Calculated properties

- orthorhombic RhGeO4 in Cmmm, +1% uniaxial strain along [010]: PBEsol+DMFT electronic heat capacity coefficient γ 14.112 mJ/(mol K²)
- sphalerite ZnTe: r²SCAN+rVV10 volume at 300 K 28.36 Å³/atom, density at 300 K 5.65 g/cm³, static bulk modulus 52 GPa, bulk modulus at 0 K 52 GPa, bulk modulus at 300 K 51 GPa, heat capacity at constant pressure at 300 K 48.4 J/(mol K) [measured: volume = 28.08 Å³/atom (diffraction), density = 5.51 g/cm³ (cubic, 298 K), bulk modulus = 51 GPa (zincblende), heat capacity = 49.7 J/(mol K) (298 K, experimental value from handbooks)]